Simulation summary

We ran optB86b-vdW on CuCdI3 (space group #166) and found that its calculated smallest valence-to-conduction band separation at the same k-point is 1.12 eV.
We ran HSE06 on YScSe3 (space group Cmcm) and found that its calculated smallest valence-to-conduction band separation at the same k-point is 1.40 eV.
When CaCu2TeBr2 (space group #164) is calculated with HSEsol, the calculated smallest valence-to-conduction band separation at the same k-point is 1.59 eV, the calculated band-gap energy (incl. SOC) is 0.39 eV, the crystallographic density Dx is 4.71 g/cc and the decomposition energy (negative if stable) is 4 meV per atom.
We ran HSE06 on Na2Cd3Cl8 (space group #166) and found that its calculated smallest valence-to-conduction band separation at the same k-point is 5.09 eV.
We ran r²SCAN on PbPt2O6 (space group #31) (no spin) and found that its calculated smallest valence-to-conduction band separation at the same k-point is 1.30 eV.
When ZrSn2O6 (space group P42/mnm) is calculated with HSE06, the calculated smallest valence-to-conduction band separation at the same k-point is 4.33 eV.
We ran r²SCAN on LiBaBO3 (space group #14) and found that its calculated smallest valence-to-conduction band separation at the same k-point is 5.05 eV.
When CuI (copper monoiodide) (space group #164) is calculated with HSE06, the calculated smallest valence-to-conduction band separation at the same k-point is 2.95 eV. In the lab, CuI (F-43m) shows a band gap of 2.95 eV.
When BaBe2Si2O7 (space group Pmn21) is calculated with HSE06, the calculated smallest valence-to-conduction band separation at the same k-point is 7.98 eV.
When RbBF4 (rubidium fluoroborate) (space group #82) is calculated with HSE06, the calculated smallest valence-to-conduction band separation at the same k-point is 10.45 eV.
We ran HSE06 on K2Hg3Ge2S8 (space group C2) and found that its calculated smallest valence-to-conduction band separation at the same k-point is 3.00 eV.
When fluorite-type barium dichloride is calculated with HSE06, the calculated smallest valence-to-conduction band separation at the same k-point is 6.92 eV.